Computed values

crystal; space group; method; remark; result
MnPt8Ga7Sn8; F-43m; DFT (r2SCAN); -; volume 20 Å³ per atom
LiYH4; I41/a, tetragonal; an estimate of Ce³⁺'s light (r²SCAN+U ΔSCF and a learned potential's force constants, scaled to measurement); in a strongly distorted host; estimated energy of Ce³⁺'s 5d-4f emission 1.94 eV